First-principles data

According to r²SCAN+rVV10, cubic La3GaO (lanthanum gallium oxide) in #221 has a density ρ of 6.73 g cm⁻³, a decomposition energy (negative if stable) of 1 meV/atom, a cohesion energy of 5.27 eV atom⁻¹ and a DOS(E_F) of 0.54 per eV per atom.
At the r2SCAN meta-GGA level, tetragonal ordered Mg0.25Zn0.75Se in #121 shows a bulk elastic modulus of 61 GPa.
At the r²SCAN with HSE06 band edges level, a Pb_{i} center in monoclinic PbTi2O6 (lead titanium oxide) in #12 (Δμ from equilibrium with the host's decomposition products) (remark: further charges may be stable) shows a defect formation energy at the valence band maximum (q = +4) of -4.07 eV, a defect formation energy at the valence band maximum (q = +3) of -1.99 eV, a defect formation energy at the valence band maximum (q = +1) of 2.33 eV and a defect formation energy at the valence band maximum (q = 0) of 4.55 eV.
According to HSE06+D3(BJ), As2Sb2SeSTe4 in P2/m has a formation enthalpy of -0.12 eV atom⁻¹.
At the r2SCAN meta-GGA level, orthorhombic Y-123 (Ba2YCu3O7) in #47 shows a reflectance at 450 nm of 18 %, a reflectance at 550 nm of 18 %, a reflectance at 633 nm of 23 % and a reflectance at 650 nm of 25 %.
At the r²SCAN+U level, triclinic ferric arsenate (FeAsO4) in #2 shows a V_zz(Fe) of 2.16 ×10²¹ V/m², a (V_xx − V_yy)/V_zz at the Fe site of 0.63, a V_zz(As) of 4.29 ×10²¹ V/m², a (V_xx − V_yy)/V_zz at the As site of 0.60, a modulus of the arsenic nuclear quadrupole coupling e²Qq/h of 32.3 MHz and a max. NQR freq. (As) of 17.1 MHz.
At the r2SCAN meta-GGA level, Ba3BiRu2O9 in C2/c shows a density ρ of 7.08 g cm⁻³.
According to HSE06 hybrid DFT, an O_{F} center in tetragonal BaMgBiF (barium magnesium bismuth fluoride) in #129 has a (0/-) defect level above the top of the valence band of 0.05 eV and a (0/-) defect level below the bottom of the conduction band of 1.45 eV.
At the r2SCAN meta-GGA level, orthorhombic intermetallic La2AgAu in #26 shows an Ag–Au nearest-neighbor distance of 3.02 Å, a La–Au nearest-neighbor distance of 3.15 Å and a La–Ag nearest-neighbor distance of 3.19 Å.
At the HSE06 hybrid DFT level, the (B_{Si} + O_{i}) complex in β-silicon nitride in #176 (remark: the host may rearrange around B_Si–O_i(-3); B_Si–O_i can rearrange into a lower defect; the host may rearrange around O_i(-2)) shows an E_bind (energy released on pairing) for n-type limit, E_F = E_c of -0.51 eV.
At the r²SCAN+rVV10 level, HgAuSe in C2/m shows a theoretical band gap of 0.33 eV.
According to r²SCAN+rVV10 with HSE06 band edges, a Eu_{In} center in rhombohedral As1 In1 Te1 Zn1 in #160 (remark: further charges may be stable) has a (0/-) defect level above the top of the valence band of 0.74 eV and a (0/-) defect level below the bottom of the conduction band of 0.28 eV.
At the r2SCAN meta-GGA level, rhombohedral intermetallic TiTa4 in #166 (-2.4% (0001) biaxial strain) shows a V/N of 17.4 A^3/atom.
At the HSE06 hybrid DFT level, TiN(001)/Si(001) interface with interstitial Cl (1.35·10¹⁴ at./cm²) (remark: a lone dopant may differ; an idealized interface; the same calculation in r2SCAN failed its lab check) shows an electron injection barrier at the contact of 1.00 eV and a p-type Schottky barrier height of 0.15 eV.
At the r2SCAN meta-GGA level, orthorhombic Ba3GaAlSi2 (barium gallium aluminum silicide) in #44 shows a formation enthalpy of -0.51 eV atom⁻¹.
At the r²SCAN+rVV10 level, monoclinic C5H6N4O in #14 shows an E_hull of 282 meV/atom, a cohesion energy of 4.74 eV atom⁻¹ and a density ρ of 1.63 g cm⁻³.
At the r²SCAN+rVV10 level, hexagonal intermetallic CaY3 in #187 (remark: the magnetic order is undecided) shows a maximum on-site magnetic moment of 0.33 μ_B, a μ_0M of 0.02 T, a Fermi-level spin polarization magnitude of 21 % and a lowest energy among non-FM spin configurations, referenced to FM of -8 meV per magnetic atom.
According to DFT (PBEsol), monoclinic Mg2 Se5 Te1 Zn4 in #8 has an electron effective mass m* of 0.12 m_0.
At the HSE06 hybrid DFT level, the (101) surface of RbPrTe4 in P4/nbm (ending in Te over Te, from the bulk band edges) (remark: 4f levels left out) shows an E_vac − E_CBM of 3.56 eV.
At the r2SCAN meta-GGA level, the (103) surface of Ba4Mo3O10 in I4/mmm (ending in Ba over O, O, MoO and Ba) shows a work function of 1.72 eV.
At the r2SCAN meta-GGA level, a V_{Cl}^{0} center in vacancy-ordered double perovskite cesium hexachlorotellurate in #225 (supercell size: 36 atoms) shows a mean outward NN displacement Δr around the defect of -0.239 Å and a maximum host-atom displacement Δr_max of 0.239 Å.
At the BLYP level, Magnéli phase V5O9 shows a lattice constant a of 5.567 Å, a lattice constant b of 7.115 Å, a c-axis length of 8.492 Å, a unit cell angle ∠(b, c) of 69.43 deg, a unit cell parameter beta of 75.26 deg and a γ of 70.74 deg. Experiment gives it a = 5.467, b = 7.007 Å (X-ray diffraction, on the paper's own axes).
According to vdW-DF3-opt2, hexagonal intermetallic BaCu in #194 has a DOS within ~0.4 eV of E_F of 0.774 states/eV per atom.
According to r2SCAN meta-GGA, monoclinic B2 Cs2 K1 O6 Sc1 in #4 has a theoretical band gap of 4.36 eV.
At the r2SCAN meta-GGA level, hexagonal Ti6RhSe2 (titanium rhodium selenide) in #189 shows an imaginary part of the interband dielectric function at 0.5 eV of 64, an imaginary part of the interband dielectric function at 0.75 eV of 60, an imaginary part of the interband dielectric function at 1 eV of 39, an imaginary part of the interband dielectric function at 1.25 eV of 43, an imaginary part of the interband dielectric function at 1.5 eV of 35 and an imaginary part of the interband dielectric function at 2 eV of 26.
According to r²SCAN+U, monoclinic CuMn2O3 (copper manganese oxide) in #8 has a net spin moment of 0.00 μB/atom.
At the HSE06 hybrid DFT level, triclinic In2SnSe5 (indium tin selenide) in #1 shows an ion-clamped dielectric constant of 6.27, a refractive index (RI) of 2.50, a birefringence magnitude of 0.393, a below-bandgap Fresnel reflectance of 0.184 and an optical polarizability of 38.9 Å³ per formula unit.
At the r²SCAN with HSE06 band edges level, an ErSi/GaAs(100) Schottky contact (remark: this method failed a lab check: a barrier's change between two contacts on one III–V crystal; this method failed a lab check: a barrier's change between two nitrides or other such compounds on Si or Ge; 4f levels left out) shows an electron barrier height of 0.54 eV and a hole barrier height of 0.68 eV.
At the DFT (PBEsol) level, orthorhombic Y3Sc2AlN6 (yttrium scandium aluminum nitride) in #65 (remark: without LO-TO splitting) shows an ω_max(Γ) of 583 cm^-1.
According to r2SCAN meta-GGA, cubic intermetallic Zr6Ni16Ga7 in #225 has a Zr 4d projected DOS at the Fermi level (states/eV per Zr atom) of 0.84, a Ni 3d projected DOS at the Fermi level (states/eV per Ni atom) of 0.71, a Ga 4s projected DOS at the Fermi level (states/eV per Ga atom) of 0.044 and a Ga 4p projected DOS at the Fermi level (states/eV per Ga atom) of 0.42.
At the r2SCAN meta-GGA level, rhombohedral O24 P6 Sb1 Ta3 in #146 shows a powder SHG coefficient of 1.54 pm/V, a d_max for E(2ω) ∥ E(ω) of 2.21 pm/V and a Miller's rule coefficient Δ of 0.139 pm/V.
According to r2SCAN meta-GGA, the (Mg_{Zr} + Y_{Zr}) complex in monoclinic zirconium dioxide has a metastable (-/2-) defect level above the top of the valence band of 1.11 eV and a metastable (2-/3-) defect level above the top of the valence band of 0.50 eV.